| formula | space group | case | measured | method | remark | result |
|---|---|---|---|---|---|---|
| Ga2Au2HfSc | P-6m2, hexagonal | - | - | r2SCAN meta-GGA | - | cohesive energy (E_coh) 4.49 eV/atom; N(EF) 0.49 per eV per atom; unrenormalised electronic heat capacity coefficient 6.96 mJ/(mol K²); mass per unit volume 11.55 g/cm^3; E_form (SOC) -0.705 eV/atom |
| melt-quenched amorphous Si23.7Ca17.1O48.5N10.7 | - | - | - | r²SCAN+rVV10 | a learned potential made the glass | vibrational entropy at 300 K 1.94 k_B per atom; zero point energy EZP 89.1 meV atom⁻¹ |
| KTaO3 | R-3 | - | KTaO3 (Pm-3m): heat capacity 100 J/(mol K) (powder, 303.15 K, differential scanning calorimetry); KTaO3 (cubic perovskite, Pm-3m): linear thermal expansion coefficient 6.7 10⁻⁶/K (single crystal), Grüneisen parameter 1.4 (298 K) | PET-OMAD-S (machine-learned potential) | - | lowest ω_opt(Γ) (< 0 if imaginary) 87.82 cm-1; linear CTE α_avg (300 K) 13.43 ppm/K; average Grüneisen parameter at 300 K 1.205; molar heat capacity at constant pressure and 300 K 99.65 J/(mol K); S_298.15 118.20 J/(mol K) |
| Ga2AgLa8 | C2/m, monoclinic | - | - | r2SCAN meta-GGA | - | formation energy relative to the convex hull 28 meV atom⁻¹; cohesive energy (E_coh) 3.93 eV/atom; N(EF) 0.88 per eV per atom; unrenormalised electronic heat capacity coefficient 22.9 mJ/(mol K²); mass per unit volume 6.53 g/cm^3 |
| In2Mg2Te5 | P-3m1, trigonal | - | - | r²SCAN+rVV10 | - | vibrational entropy at 50 K 78.3 J/(mol K); vibrational entropy at 100 K 176.4 J/(mol K); vibrational entropy at 200 K 309.6 J/(mol K); vibrational entropy at 298 K 395.1 J/(mol K); vibrational entropy at 600 K 549.0 J/(mol K); vibrational entropy at 1000 K 662.4 J/(mol K) |
| Pt6NiCo2 | Fmmm, orthorhombic | - | - | r2SCAN meta-GGA | - | formation energy relative to the convex hull 0.0 meV atom⁻¹; cohesive energy (E_coh) 5.50 eV/atom; N(EF) 0.68 per eV per atom; unrenormalised electronic heat capacity coefficient 14.31 mJ/(mol K²); mass per unit volume 17.81 g/cm^3; E_form (SOC) -0.126 eV/atom |
| melt-quenched amorphous indium-germanium-tellurium (12 at.% In, 11 at.% Ge and 77 at.% Te) | - | - | - | r²SCAN+rVV10 | a learned potential made the glass | vibrational entropy at 300 K 5.95 k_B per atom; zero point energy EZP 18.0 meV atom⁻¹ |
| Pb4BaK | F-43m, cubic | - | - | r2SCAN meta-GGA | - | formation energy relative to the convex hull 27 meV atom⁻¹; cohesive energy (E_coh) 2.80 eV/atom; N(EF) 0.58 per eV per atom; unrenormalised electronic heat capacity coefficient 8.16 mJ/(mol K²); mass per unit volume 7.86 g/cm^3; E_form (SOC) -0.475 eV/atom |
| In2Pd3Mg2 | R-3m, rhombohedral | - | - | r2SCAN meta-GGA | - | formation energy relative to the convex hull 49 meV atom⁻¹; cohesive energy (E_coh) 3.53 eV/atom; N(EF) 0.31 per eV per atom; unrenormalised electronic heat capacity coefficient 5.11 mJ/(mol K²); mass per unit volume 7.66 g/cm^3 |
| VPt2 | I4/mmm | - | - | PBEsol+DMFT | - | Sommerfeld coefficient γ 8.184 mJ/(mol K²) |
| Ni2Se3S | C2/m, monoclinic | - | - | PBEsol+DMFT | - | Sommerfeld coefficient γ 7.188 mJ/(mol K²) |
| delafossite LaCuO2 | R-3m | - | volume 18.10 Å³/atom (diffraction), bulk modulus 154 GPa (delafossite, powder, 298 K, 3rd-order Birch-Murnaghan fit, high-pressure XRD) | r2SCAN meta-GGA | - | V(300 K) 18.20 Å3/atom; mass density at 300 K 5.35 g/cm^3; static bulk modulus 107 GPa; bulk modulus of elasticity at 0 K 105 GPa; bulk modulus of elasticity at 300 K 105 GPa; isobaric heat capacity at 300 K 84.4 J/(mol K) |
| Zn6Sr4F19 | I23, cubic | - | - | r2SCAN meta-GGA | - | vibrational entropy at 50 K 64 J/(mol K); vibrational entropy at 100 K 241 J/(mol K); vibrational entropy at 200 K 577 J/(mol K); vibrational entropy at 298 K 826 J/(mol K); vibrational entropy at 600 K 1305 J/(mol K); vibrational entropy at 1000 K 1668 J/(mol K) |
| Ru3LiC | Pm-3m, cubic | lattice fixed to that of LiFe3C | - | PBEsol+DMFT | - | Sommerfeld coefficient γ 13.725 mJ/(mol K²) |
| GaRh5B2 | Immm, orthorhombic | - | - | r2SCAN meta-GGA | - | formation energy relative to the convex hull 23 meV atom⁻¹; cohesive energy (E_coh) 5.70 eV/atom; N(EF) 0.64 per eV per atom; unrenormalised electronic heat capacity coefficient 12.16 mJ/(mol K²); mass per unit volume 10.32 g/cm^3 |
| AgPd3Se6 | R3 | - | - | r2SCAN meta-GGA | - | formation energy relative to the convex hull 96 meV atom⁻¹; cohesive energy (E_coh) 3.24 eV/atom; N(EF) 0.46 per eV per atom; unrenormalised electronic heat capacity coefficient 10.8 mJ/(mol K²); mass per unit volume 7.11 g/cm^3 |
| NbOI2 | C2, monoclinic | - | heat capacity 97.92 J/(mol K) (293 K, differential scanning calorimetry) | r²SCAN+rVV10 | - | constant-volume heat capacity (Cv, 50 K) 33.6 J/(mol K); constant-volume heat capacity (Cv, 100 K) 62.0 J/(mol K); constant-volume heat capacity (Cv, 200 K) 82.8 J/(mol K); constant-volume heat capacity (Cv, 298 K) 90.0 J/(mol K); constant-volume heat capacity (Cv, 600 K) 96.8 J/(mol K); constant-volume heat capacity (Cv, 1000 K) 98.8 J/(mol K) |
| Mo2W4V | P-1, triclinic | - | - | r2SCAN meta-GGA | - | formation energy relative to the convex hull 14 meV atom⁻¹; cohesive energy (E_coh) 6.88 eV/atom; N(EF) 0.40 per eV per atom; unrenormalised electronic heat capacity coefficient 6.65 mJ/(mol K²); mass per unit volume 15.01 g/cm^3; E_form (SOC) -0.046 eV/atom |
| Al2NiCo4Ru | R-3m, rhombohedral | - | - | PBEsol+DMFT | - | Sommerfeld coefficient γ 116.96 mJ/(mol K²) |
| AuEu | Pnma, orthorhombic | - | - | r2SCAN meta-GGA | - | formation energy relative to the convex hull 0.0 meV atom⁻¹; cohesive energy (E_coh) 3.67 eV/atom; N(EF) 0.70 per eV per atom; unrenormalised electronic heat capacity coefficient 3.30 mJ/(mol K²); mass per unit volume 10.69 g/cm^3; E_form (SOC) -0.880 eV/atom |
| Heusler InCu2Er | - | - | - | r2SCAN meta-GGA | - | formation energy relative to the convex hull 32 meV atom⁻¹; N(EF) 0.32 per eV per atom; unrenormalised electronic heat capacity coefficient 3.08 mJ/(mol K²); mass per unit volume 9.75 g/cm^3 |
| InFeLa2 | P4/mmm, tetragonal | - | - | PBEsol+DMFT | - | Sommerfeld coefficient γ 18.148 mJ/(mol K²) |
| melt-quenched amorphous Ta-Al-Zr-Si-O (cation ratio Ta:Al:Zr:Si = 59:18:18:5) | - | - | - | r²SCAN+rVV10 | a learned potential made the glass | vibrational entropy at 300 K 2.26 k_B per atom; zero point energy EZP 75.7 meV atom⁻¹ |
| In7Sr2 | P-3m1, trigonal | - | - | r2SCAN meta-GGA | - | formation energy relative to the convex hull 17 meV atom⁻¹; cohesive energy (E_coh) 2.69 eV/atom; N(EF) 0.43 per eV per atom; unrenormalised electronic heat capacity coefficient 9.09 mJ/(mol K²); mass per unit volume 6.37 g/cm^3 |
| Al3FeSc3Si2 | P-62m, hexagonal | - | - | r2SCAN meta-GGA | - | formation energy relative to the convex hull 0.0 meV atom⁻¹; cohesive energy (E_coh) 4.75 eV/atom; N(EF) 0.24 per eV per atom; unrenormalised electronic heat capacity coefficient 5.04 mJ/(mol K²); mass per unit volume 3.64 g/cm^3 |
| Ti6CBi | R-3m | - | - | r2SCAN meta-GGA | - | formation energy relative to the convex hull 54 meV atom⁻¹; cohesive energy (E_coh) 5.07 eV/atom; N(EF) 0.47 per eV per atom; unrenormalised electronic heat capacity coefficient 8.80 mJ/(mol K²); mass per unit volume 6.28 g/cm^3; E_form (SOC) -0.308 eV/atom |
| CuTiZr | I4mm, tetragonal | - | - | r2SCAN meta-GGA | - | formation energy relative to the convex hull 16 meV atom⁻¹; cohesive energy (E_coh) 4.86 eV/atom; N(EF) 0.49 per eV per atom; unrenormalised electronic heat capacity coefficient 3.48 mJ/(mol K²); mass per unit volume 6.52 g/cm^3 |
| amorphous tantalum-titanium-nickel (38 at.% Ta, 37 at.% Ti and 25 at.% Ni) | - | - | - | r2SCAN meta-GGA | a learned potential made the glass | vibrational entropy at 300 K 4.21 k_B per atom; zero point energy EZP 30.0 meV atom⁻¹ |
| GaAu5Mg2 | I4/mmm, tetragonal | - | - | r2SCAN meta-GGA | - | formation energy relative to the convex hull 64 meV atom⁻¹; cohesive energy (E_coh) 3.28 eV/atom; N(EF) 0.26 per eV per atom; unrenormalised electronic heat capacity coefficient 4.96 mJ/(mol K²); mass per unit volume 13.31 g/cm^3; E_form (SOC) -0.369 eV/atom |
| Cs2LiYB6H24 | Fm-3, cubic | - | - | r2SCAN meta-GGA | - | constant-volume heat capacity (Cv, 50 K) 88 J/(mol K); constant-volume heat capacity (Cv, 100 K) 173 J/(mol K); constant-volume heat capacity (Cv, 200 K) 289 J/(mol K); constant-volume heat capacity (Cv, 298 K) 364 J/(mol K); constant-volume heat capacity (Cv, 600 K) 534 J/(mol K); constant-volume heat capacity (Cv, 1000 K) 670 J/(mol K) |
| Al3Co3Si | R-3m, rhombohedral | - | - | r2SCAN meta-GGA | - | constant-volume heat capacity (Cv, 50 K) 16.8 J/(mol K); constant-volume heat capacity (Cv, 100 K) 68.6 J/(mol K); constant-volume heat capacity (Cv, 200 K) 129.5 J/(mol K); constant-volume heat capacity (Cv, 298 K) 151.2 J/(mol K); constant-volume heat capacity (Cv, 600 K) 168.0 J/(mol K); constant-volume heat capacity (Cv, 1000 K) 172.2 J/(mol K) |
| HfMoSe2Te2 | P-6m2 | - | - | PBEsol+DMFT | - | Sommerfeld coefficient γ 5.808 mJ/(mol K²) |